With PBEsol, we obtain for ordered Ga₀.₂₅Al₀.₇₅As₀.₂₅Sb₀.₇₅(112̄0) (space group P3m1, No. 156) (t_film = 4.3 Å) a surface ionization energy of 5.41 eV.
With r2SCAN, we obtain for CdGa4P4S (space group R3m) a nearest neighbours (Ga–S) of 2.30 Å, a nearest neighbours (Ga–P) of 2.36 Å and a nearest neighbours (Cd–P) of 2.50 Å.
Calculations on a neutral Cu-on-Fe antisite in LaFe4Cu3O12 (space group Im-3) (40-atom cell) with r2SCAN (remark: doubtful: the run may have ended in a false, metastable or unconverged electronic or spin state) yield a spin polarisation near the Fermi level of -6.81 % and a net spin moment of the cell of 20.57 μB.
With HSE06, we obtain for ScBa₂O₃F (space group I4mm, No. 107) a calculated band gap of 5.04 eV.
With r2SCAN+rVV10, we obtain for tetragonal ZnGeAs₂(110)/cubic Si(110) a work of separation of 2.55 J/m², a shortest distance across of 2.33 Å and an interface dipole of -0.24 eV.
Calculations on interstitial H in AgCu3O2 (space group R-3m) with r2SCAN with HSE06 band edges yield a zero phonon line (hole capture at charge 0) of 1.39 eV, a relaxation energy (hole capture at charge 0) of 0.08 eV, an emission peak if radiative (hole capture at charge 0) of 1.31 eV and an emission width at 300 K (hole capture at charge 0) of 0.15 eV.
With EAM (force field), we obtain for NiCo₇Ti₄ (space group P2/m, No. 10) a lowest optical phonon at the zone centre (negative if imaginary) of 67.12 cm⁻¹.
Calculations on ZrGa₂Ba₃O₈(112̄2) (space group P3̄m1, No. 164) (top layer Ga, then BaO) with r2SCAN yield a surface energy of 0.93 J/m2.
With HSE06, we obtain for Ca3SiO (space group Imma) a calculated widest gap near the Fermi level of 0.587 eV and a calculated gap between filled and empty levels of 0.587 eV. Experimentally, it has a band gap of 0.87 eV (powder, diffuse reflectance).
With CHGNet 0.3.0 (machine-learned potential), we obtain for Ta₂YLaO₈ (space group P2, No. 3) (+2.4% shear, axes [010] and [001]) an energy relative to the unstrained cell of 1.078 meV/atom and a shear stress of 1.123 GPa.
With r2SCAN+rVV10 with HSE06 band edges, we obtain for Br vacancy in Ba2AsSe3Br (space group Pnma) (in the growth that favours it most) (remark: further charges may be stable) a formation energy with Fermi level in mid gap of 1.50 eV.
With r2SCAN+rVV10 with HSE06 band edges, we obtain for Br on Se's site in γ-InSe (space group R3m) (site 3a at 0 0 0.28) a transition level above valence band (+1/0) of 1.13 eV and a transition level below conduction band (+1/0) of 0.02 eV.
With r2SCAN, we obtain for Au₄MnZr (space group C2/m, No. 12) a net magnetic moment of 0.74 μB/atom.
Calculations on ordered Sr₀.₂Ca₀.₈Se (space group C2/m, No. 12) with r2SCAN+rVV10 shifted to the HSE06 gap yield an onset of direct absorption at 1 per μm of 3.85 eV, a calculated onset above band gap of 0.87 eV, an onset of direct absorption at 10 per μm of 3.96 eV, a direct absorption at 589 nm of 0.00 per μm and an efficiency of an ideal solar cell 0.5 μm thick by direct absorption of 0.2 %.
Calculations on Y₄BaSi₃O₁₃ (space group P6₃, No. 173) with r2SCAN yield a mean electron effective mass of 1.90 m_e.
With r2SCAN, we obtain for V4Cr3Rh (space group P4/mmm) a field gradient Vzz (V) of 0.53 ×10²¹ V/m², a field gradient's asymmetry (V) of 0.67, a quadrupole coupling size (V) of 0.667 MHz, a highest NQR line (V) of 0.136 MHz, a field gradient Vzz (Rh) of 2.77 ×10²¹ V/m² and a field gradient's asymmetry (Rh) of 0.00.
With r2SCAN+rVV10, we obtain for TaOF3 (space group Cmcm) a field gradient Vzz (Ta) of -23.2 ×10²¹ V/m², a field gradient's asymmetry (Ta) of 0.27, a quadrupole coupling size (Ta) of 1780 MHz, a highest NQR line (Ta) of 379 MHz, a field gradient Vzz (O) of 2.59 ×10²¹ V/m² and a field gradient's asymmetry (O) of 0.47.
With r2SCAN+U, we obtain for Co₆OF₁₁ (space group Amm2, No. 38) a hole mass (along c) of 17 m_e, a hole mass (along b) of 20 m_e and a hole mass (along a) of 25 m_e.
Calculations on Na₂Se₂O₇ (space group P1̄, No. 2) with r2SCAN yield a shear modulus of 15.8 GPa, a Young's modulus of 40.3 GPa, a Poisson ratio of 0.27, a density of 3.41 g/cm³, a hydrostatic bulk modulus of 28.8 GPa and a universal anisotropy index of 1.3.
Calculations on Hg (space group R3̄m, No. 166) with r2SCAN yield a unscreened plasma energy of free electrons of 7.44 eV, a least unscreened plasma energy over polarisations of 7.00 eV, a lowest plasmon of 6.68 eV, an interband onset of 0.83 eV, a sunlight absorbed by an opaque piece of 34 % and a daylight through a 10 nm film of 29 %.
With r2SCAN, we obtain for Cr₁₁NiS₁₆ (space group C2/m, No. 12) a volume of 16.6 Å³/atom.
Calculations on Ba5Zr2N6 (space group P-1) with r2SCAN yield an energy above hull of 8 meV/atom, a cohesive energy of 5.05 eV/atom and a density of 5.58 g/cm³.
With r2SCAN, we obtain for AgCo₃NbTa (space group R3m, No. 160) a lowest optical phonon at the zone centre (negative if imaginary) of -98.95 cm⁻¹.
Calculations on In₂K₃As₃ (space group Cmce, No. 64) with r2SCAN+rVV10 yield a formation energy of -0.59 eV/atom.
Calculations on SnCuAg₂ (space group Fm3̄m, No. 225) with LDA yield a lowest optical phonon at the zone centre (negative if imaginary) of 101.8 cm⁻¹.
With r2SCAN+rVV10, we obtain for cubic SrTiO₃(110)/rhombohedral BiAlO₃(112̄0) a shortest distance across of 1.90 Å.
With r2SCAN + spin-orbit coupling, we obtain for electrons as charge carriers in HgCu₂SiTe₂S₂ (space group C2, No. 5) (remark: The undoped crystal's own electrons and holes change the coefficient by 10 μV/K or more up to 10¹⁸ per cm³ at 600 K and up to 10¹⁹ at 900 K, and the second set's often at heavier doping and lower temperature too. Those values hang on the gap, and on giving electrons and holes the same relaxation time. r2SCAN usually makes a gap too narrow. HSE06 gives these bands a gap of 0.96 eV) a Seebeck coefficient at 600 K (doping 1e+18 per cm³) of -328 μV/K, a Seebeck coefficient at 600 K (doping 1e+19 per cm³) of -225 μV/K and a Seebeck coefficient at 600 K (doping 1e+20 per cm³) of -125 μV/K.
Calculations on KClF₄ (space group I4/mcm, No. 140) with r2SCAN yield an elastic constant (C11) of 29.8 GPa, an elastic constant (C12) of 21.2 GPa, an elastic constant (C13) of 20.3 GPa, an elastic constant (C33) of 40.0 GPa, an elastic constant (C44) of 10.1 GPa and an elastic constant (C66) of 12.1 GPa.
Calculations on La4GeAs2Te (space group P2/m) with r2SCAN+rVV10 yield a band centre from the Fermi level (filled shells, Te 5s) of -11.49 eV, an electrons per atom (filled shells, Te 5p) of 4.4 and a band centre from the Fermi level (filled shells, Te 5p) of -3.24 eV.
With r2SCAN+rVV10, we obtain for Ra₂N₂I (space group C2/c, No. 15) a states at Fermi level with spin-orbit coupling of 0.34 per eV per atom.
Calculations on Ag₂LaBa (space group Pmn2₁, No. 31) with r2SCAN yield a quadrupole coupling size (La) of 45.7 MHz and a highest NQR line (La) of 9.78 MHz.
With HSE06, we obtain for InAgK₂F₆ (space group R3̄, No. 148) a calculated least direct gap of 3.96 eV and a calculated band gap with spin-orbit coupling of 3.88 eV.